Formula & Space group & System & lab value & Method & Result \\
\hline
W$_{2}$CrO$_{9}$ & P$\bar{3}$m1 & - & - & PET-OMAD-S (machine-learned potential) & G$_{VRH}$ 103.8 GPa; Young's modulus E in the Hill approximation 269.6 GPa; C11 352.1 GPa; C12 141.5 GPa; C13 177.6 GPa; C33 315.8 GPa \\
MoSeS & P$\bar{6}$m2 & - & MoSeS (Janus 1H monolayer, P3m1): optical gap = 1.75 eV (monolayer, 77 K, photoluminescence) & HSE06+D3 & theoretical E$_{gap}$ 1.33 eV \\
K$_{2}$CrCl$_{4}$ & Cmce & - & - & r2SCAN+U+rVV10 fit to orders & magnon bandwidth W from a fit to the energies of magnetic configurations 97 meV; Curie-Weiss temperature from energy mapping 376 K \\
epsilon-FeSi & P213 & at 1.5 GPa & - & PBEsol & volume 10.6 Å³/atom \\